Simulation summary

compound & space group & case & functional & remark & result & experiment \\
\hline
CsAuTe & P-6m2 & - & r2SCAN+rVV10 & - & crystallographic density D$_x$ 7.09 g/cm3; energy relative to competing phases 25 meV atom⁻¹; E$_{coh}$ 3.13 eV/atom; D(E$_F$) 0.03 per eV per atom & - \\
HgTeI & P2$_1$/c & - & HSE06 & - & computed band gap E$_g$ 0.96 eV & - \\
β-Ga2O3 & C2/m & (100) surface, 11.9 Å film & HSE06@PBE & - & computed min. direct gap 3.944 eV & bulk Ga2O3 (β, C2/m): smallest direct gap = 4.9 eV (ARPES) \\
InAlN$_2$ & R3m & - & PET-OMAD-S (machine-learned potential) & - & enthalpy of formation -0.64 eV/atom & - \\
Cu2Se & P43212 & - & r2SCAN+rVV10 & - & mean atomic volume 15.3 Å3/atom & Cu2Se (F-43m): volume = 16.60 Å³/atom (diffraction) \\
La2O2(SO4) & C2/c & - & r2SCAN & - & crystallographic density D$_x$ 5.44 g/cm3; energy relative to competing phases -121 meV atom⁻¹; E$_{coh}$ 6.05 eV/atom & density = 5.56 g/cm³ (directly measured, not X-ray density) \\
Ra2FePdO6 & P2/c & - & r2SCAN+U & - & crystallographic density D$_x$ 7.67 g/cm3; energy relative to competing phases 30 meV atom⁻¹ & - \\
BiIrSe & P2$_1$/c & - & r2SCAN & - & computed band gap E$_g$ 0.00 eV & - \\
Li$_4$Ti$_3$O$_8$ & C2 & - & r2SCAN & - & enthalpy of formation -2.95 eV/atom & - \\
Lu$_3$Pd$_3$SbAs$_2$ & P-62m & - & PBEsol, at 300 K with vibrations & - & mean atomic volume at T = 300 K from the PBEsol functional with lattice vibrations 18.96 Å3/atom & - \\
LaNiAs & P-6m2 & - & r2SCAN & - & magnetic moment per atom 0.00 μB/atom & - \\
Ca$_2$BC$_2$N$_2$(CN) & Cm & - & r2SCAN & - & enthalpy of formation -0.37 eV/atom & - \\
AlTaCN & P3m1 & - & r2SCAN & - & mean density of states in a window of roughly ±0.2 eV centred on E$_F$ 0.443 states/eV per atom; mean Fermi speed 2.668 10⁵ m/s & - \\
BeZnSeTe & P3m1 & +0.75% (0001) biaxial strain & LDA & - & strain energy E$_s$ 0.899 meV atom⁻¹; average in-plane stress (tensile positive) 1.095 GPa & - \\
TbAsS & Cmce & - & r2SCAN & 4f moments left out & magnetic moment per atom 0.00 μB/atom & - \\
AuCrTe$_2$ & R-3m & - & r2SCAN with spin-orbit coupling, self-consistent & - & magnetic anisotropy energy density K calculated self-consistently with r²SCAN 0.32 MJ/m³; MAE per magnetic atom (r2SCAN, self-consistent) 0.230 meV & - \\
monoclinic In$_2$Ge$_2$O$_7$ & - & uniaxial strain ε = +0.8% along [100] & PBE & - & direction-averaged hole mass m$_h$ (harmonic mean) 1.127 mₑ; strain energy E$_s$ 0.273 meV atom⁻¹; longitudinal stress in uniaxial tension (+) or compression (−) 0.976 GPa & - \\
Zr(CN$_2$)$_2$ & C2/m & - & r2SCAN, of the electrons alone, at long wavelengths & - & n$_{max}$ − n$_{min}$ 1.124; refractive index 2.258 & - \\
NaMgI$_3$ & R-3 & start: r²SCAN & G0W0@r2SCAN & - & lowest direct E$_g$^QP (G0W0 from r2SCAN) 5.58 eV; direct QP gap minus fundamental QP gap (G_0W_0 from r2SCAN) 0.00 eV & - \\
KH$_4$ClF$_4$ & I-42m & - & r2SCAN+rVV10 & - & magnetic moment per atom 0.00 μB/atom & - \\
Ca$_4$GeO$_6$ & R-3c & - & r2SCAN & - & crystallographic density D$_x$ 4.02 g/cm3; E$_{coh}$ 5.53 eV/atom & - \\
Al2VO3(OH)3 & Pnma & - & r2SCAN+U+rVV10 & - & computed smallest valence-to-conduction band separation at the same k-point 1.63 eV & - \\
YC$_4$ & Cmcm & - & isotropic Eliashberg theory in r2SCAN & - & T$_c$ obtained from the isotropic Eliashberg equations with the r²SCAN functional 0.0 K & - \\
gamma TiAl & - & - & PET-OMat-S (machine-learned potential) & - & lowest zone-centre optic mode frequency (negative when imaginary) 266.4 cm^-1 & - \\